Simulation summary

Ga2Ge4O11 in P-1 was studied in r²SCAN+rVV10, where its magnetic moment per atom equals 0.00 μB per atom. Within r²SCAN+rVV10, Bi1 Br1 Cd1 in Cm, monoclinic is found to have an enthalpy of formation of -0.46 eV atom⁻¹. Ru4 Si6 Y1 in I-42m, tetragonal (-4.5% uniaxial strain along [110]) was studied in PBEsol+DMFT, where its highest long-lived on-site d-electron moment in the paramagnetic (PM) phase equals 0.053 Bohr magnetons, its maximum instantaneous local moment of a d shell equals 1.419 Bohr magnetons and its quasiparticle mass enhancement 1/Z equals 1.063. Mo2RuSi in Immm was studied in r2SCAN, where its magnitude of the Ru quadrupole coupling constant equals 91.6 MHz, its maximum ruthenium nuclear quadrupole resonance (NQR) frequency equals 27.4 MHz, its silicon electric field gradient (V_zz) equals -1.63 ×10²¹ V/m² and its EFG asymmetry parameter η at the Si site equals 0.75. Cu1 Na2 Pt1 Sn2 in P2_1/c, monoclinic was studied in r2SCAN, where its atomic volume equals 21.3 Å³ per atom. Within r2SCAN, Au2 O1 Sc4 in I4/mmm, tetragonal is found to have a bulk modulus B of 110 GPa. rock-salt SrO in Fm-3m (-0.5% uniaxial strain along [110]) was studied in r2SCAN, where its atomic volume equals 17.2 Å³ per atom. When unstrained SrO (Fm-3m) is measured, the volume is 17.01 Å³/atom (diffraction). Within r²SCAN+rVV10, the orthorhombic V3B4(001)/rhombohedral Sb(0001) interface is found to have a work of separation per unit area of 2.14 J/m^2, a closest atomic contact across the interface of 2.52 Å and a contact potential across the interface of -0.20 eV. The (100) face of Be1 Se4 Zn3 in P-43m, cubic was studied in r2SCAN (remark: on (100), next to Se and Zn), where its r²SCAN barrier height E_b for dissociative chemisorption of gaseous H2 equals 0.99 eV, its energy of dissociatively adsorbed H2 with adjacent fragments, using the r²SCAN functional equals 0.59 eV and its transition-state energy E_TS for dissociative adsorption of H2 (r²SCAN) equals 0.99 eV. F6 Fe1 In1 in R-3, rhombohedral (at 600 K) was studied in r²SCAN+U, where its frequency at which the normalised accumulated lattice thermal conductivity for 100 nm crystallites reaches 50% equals 62 cm-1 and its frequency at which the normalised accumulated lattice thermal conductivity for 100 nm crystallites reaches 90% equals 285 cm-1. Within r²SCAN + SOC, Hf2FeAu in P4/mmm is found to have a magnetocrystalline anisotropy K of 0.46 MJ/m³ and a magneto-crystalline anisotropy energy E_MCA of 0.21 meV per magnetic atom. Ca2 Lu1 O6 Ru1 in P2_1/c, monoclinic was studied in r2SCAN, where its magnetic moment per atom equals 0.00 μB per atom. BaAg3Al5 in Cmcm was studied in r2SCAN, where its atomic volume equals 20.8 Å³ per atom. Bi1 O1 P1 S2 in P4/nmm, tetragonal was studied in BEEF-vdW (remark: without LO-TO splitting), where its highest Γ-point phonon frequency equals 525 cm-1. Ga2 In1 Te3 in C2/m, monoclinic was studied in r²SCAN+rVV10 (remark: without LO-TO splitting), where its highest Γ-point phonon frequency equals 267 cm-1. Within r²SCAN+rVV10, C3 O1 Y8 in R-3m, rhombohedral is found to have an unscreened Drude plasma frequency ħω_p of 2.73 eV, a lowest unscreened intraband plasma energy over electric-field directions of 1.60 eV, a ħω of the lowest plasmon of 12.89 eV, a solar absorptance α_s (opaque) of 58 %, a daylight transmission at 10 nm thickness of 52 % and a spectral width of the indefinite-permittivity range of 0.00 eV. Within r²SCAN+rVV10, Na1 Pu1 Rb1 S3 in P2_1/m, monoclinic is found to have a ⟨V_Bader⟩(Rb) of 28.0 Å3, a ⟨V_Bader⟩(Na) of 10.3 Å3, a ⟨V_Bader⟩(Pu) of 19.2 Å3 and a ⟨V_Bader⟩(S) of 34.9 Å3. Within r2SCAN, Zr2PdSb3 in P-4m2 is found to have an atomic volume of 22.5 Å³ per atom. Within r2SCAN, CoRh4ZnGa2 in P4/mmm is found to have a Co magnetic moment of 2.30 Bohr magnetons and a Rh magnetic moment of 0.30 Bohr magnetons. Within r²SCAN+rVV10, CsTlGeBr2Cl2 in I4mm is found to have an energy above hull (E_hull) of 42 meV/atom, a cohesive energy of 3.11 eV atom⁻¹, a mass per unit volume of 4.62 g/cm^3 and a formation energy with SOC of -1.259 eV atom⁻¹. Within HSE06, H_{O} in powellite (calcium molybdate) (1 in 16) (remark: doubtful: two programs disagree under PBEsol) is found to have a maximum atom-resolved spin moment of 0.475 Bohr magnetons. Within r²SCAN+U, Co1 La2 O6 Pd1 in R-3, rhombohedral is found to have a C15 of -11.6 GPa. Ba2 N2 Ru1 in I4/mmm, tetragonal was studied in LDA (remark: doubtful: it includes the strain energy of another functional's geometry), where its enthalpy of formation equals -0.54 eV atom⁻¹. Within r2SCAN, Ba1 Nb2 O11 V2 in R-3m, rhombohedral is found to have a mass per unit volume of 3.96 g/cm^3, a formation energy with respect to competing phases of -15 meV/atom and a cohesive energy of 6.35 eV atom⁻¹. Within r²SCAN's bands fitted to HSE06's (with spin-orbit coupling), Ag2 Si1 Te3 in Cc, monoclinic (temperature: 600, bands: hse06, carriers: electrons, doping: 19) is found to have an energy gap E_g of the band structure used, at the HSE06+SOC level of 0.83 eV. Within r2SCAN, ZrNiSi in F-43m is found to have an enthalpy of formation of -0.88 eV atom⁻¹. Within r²SCAN+U+rVV10, Br6 Ge1 V2 in C2/m, monoclinic is found to have an intralayer electron effective mass of 0.73 mₑ, an electron density-of-states effective mass of 1.1 mₑ, an effective density of states in the conduction band at 300 K of 2.9e+19 cm^-3, a CB1–CB2 separation within the CBM spin channel of 0.26 eV, an effective mass of holes of 3.6 mₑ and an in-plane hole mass of 2.9 mₑ. Sc4Zr3O12 in P-1 was studied in Boltzmann equation in the hybrid HSE06, where its fractional contribution of the wave-like channel to κ_ph at T = 300 K (BTE, HSE06 force constants) equals 28.76 %, its maximum-to-minimum directional phonon thermal conductivity ratio at 300 K from HSE06 equals 1.29, its smallest principal value of the lattice thermal conductivity tensor at 300 K (HSE06) equals 3.09 W m⁻¹ K⁻¹, its mean relative phonon linewidth at 300 K (HSE06) equals 3.5 % and its mean phonon thermal conductivity at 300 K from Boltzmann transport with the HSE06 hybrid functional equals 3.45 W m⁻¹ K⁻¹. Ca2 Ir3 Ni3 Sr1 in C2, monoclinic was studied in r2SCAN, where its mass per unit volume equals 10.09 g/cm^3, its cohesive energy equals 4.91 eV atom⁻¹ and its Fermi-level density of states equals 0.579 per eV per atom. Within HSE06 + SOC, Ca2 Ge1 Mg2 Si1 in P4mm, tetragonal is found to have an intrinsic Seebeck coefficient along the a axis at 300 K of 208 uV/K, an intrinsic Seebeck coefficient along the a axis at 600 K of 159 uV/K, an intrinsic Seebeck coefficient along the a axis at 900 K of 126 uV/K, a thermoelectric power of the undoped crystal parallel to the c axis at 300 K of -959 uV/K, a thermoelectric power of the undoped crystal parallel to the c axis at 600 K of -593 uV/K and a thermoelectric power of the undoped crystal parallel to the c axis at 900 K of -468 uV/K. Within r²SCAN+U, BaNbV2O8 in P-3m1 is found to have an unscreened Drude plasma frequency ħω_p of 1.45 eV, a lowest unscreened intraband plasma energy over electric-field directions of 0.27 eV, a ħω of the lowest plasmon of 1.31 eV, a width of the transparent window on the high-energy side of the plasmon of 2.44 eV, a solar absorptance α_s (opaque) of 82 % and a daylight transmission at 10 nm thickness of 94 %. Within rev-vdW-DF2, fluorite-type germania is found to have a D(E) averaged from about 0.2 eV below to about 0.2 eV above E_F of 0.116 states/eV per atom.